DFT results

With r2SCAN, we obtain for Ag2 Al2 S1 Se3 (#5) an average linear thermal expansion coefficient at room temperature of 6.3 ppm/°C, an average linear thermal expansion coefficient between 300 and 1000 K of 7.0 ppm/°C, a fully quasi-harmonic thermal expansion coefficient at room temperature of 6.5 ppm/°C, a mode-averaged Grüneisen parameter ⟨γ⟩ at room temperature of 0.66, a thermal pressure coefficient γV at room temperature of 1.1 MPa/K and a relative volume increase due to zero-point motion of 0.45 % of volume. Calculations on B20 manganese monosilicide (#198) with r2SCAN yield a bulk modulus B of 189 GPa. In experiments on it, the bulk modulus is 164 GPa. With r2SCAN+rVV10, we obtain for In2 S2 Se1 Si1 (#2) a mean on-site force constant Φii of In of 27 N/m, a mean on-site force constant Φii of Si of 281 N/m, a mean on-site force constant Φii of Se of 98 N/m and a mean on-site force constant Φii of S of 141 N/m. With r2SCAN, we obtain for Co1 O1 Se1 Sr1 (#186) a vibrational Helmholtz energy A_vib at 50 K of 39 meV/atom, a vibrational Helmholtz energy A_vib at 100 K of 35 meV/atom, a vibrational Helmholtz energy A_vib at 200 K of 18 meV/atom, a vibrational Helmholtz energy A_vib at 298 K of -10 meV/atom, a vibrational Helmholtz energy A_vib at 600 K of -135 meV/atom and a vibrational Helmholtz energy A_vib at 1000 K of -359 meV/atom. With r2SCAN, we obtain for MnPd4Bi (C2/m) an occupation n_3d per Mn atom of 5.4, an occupied Mn 3d band center relative to the Fermi level of -3.45 eV, an occupation n_4d per Pd atom of 9.4, an occupied Pd 4d band center relative to the Fermi level of -2.77 eV, an occupation n_6s per Bi atom of 1.7 and an occupied Bi 6s band center relative to the Fermi level of -11.59 eV. Calculations on Ga1 Mg2(10-12) (#190) with r2SCAN (remark: perhaps lowered by a distortion) yield a surface formation energy of 0.76 J/m^2. With r2SCAN, we obtain for Ca1 Hf1 Rh1 (#129) a DOS(EF) (with SOC) of 0.99 per eV per atom and an E_coh with spin-orbit coupling of 5.00 eV/atom. With r2SCAN, we obtain for dicobalt boride (Co₂B) (#140) a cell volume per atom of 8.6 Å^3/atom. Measurements on it find a volume of 8.85 Å³/atom (diffraction). Calculations on chalcopyrite lithium indium diselenide (#122) with perturbation theory (r2SCAN) yield an electronic dielectric constant supplied to AMSET of 5.4. Calculations on Pb1 Ta5 (#65) with PET-OMAD-S (machine-learned potential) yield a G_VRH of 57.59 GPa, an isotropic Young's modulus in the Voigt–Reuss–Hill (VRH) scheme of 155.8 GPa, a ν (Hill average) of 0.352, a polycrystalline longitudinal sound velocity of 3.885 km s⁻¹, a transverse wave speed cT in a polycrystalline solid of 1.855 km s⁻¹ and a θD from elastic constants of 235.3 K. With AM05, we obtain for orthorhombic zinc monoarsenide a calculated smallest direct gap of 0.68 eV. With HSE06, we obtain for antimony-site nitrogen (NSb) in wurtzite aluminum antimonide an acceptor ionization energy (0/-) of 1.34 eV and a trap depth Ec − Et (0/-) of 0.29 eV. With r2SCAN, we obtain for S2 Sc4 Si1 (#63) a shear modulus of elasticity of 52 GPa and an elastic modulus of 132 GPa. Calculations on LiBa2Sr2Bi3O12 (Fmmm) with optB88-vdW (remark: doubtful: it includes the strain energy of another functional's geometry) yield a formation energy of -1.95 eV/atom. Calculations on Bi17 O33 W3 (#1) with r2SCAN+U yield a hull distance of 53 meV/atom and a crystal density of 9.01 g/cm3. With r2SCAN, we obtain for Ca2 Ga1 Zn6 (#164) a D(EF) of 0.34 per eV per atom.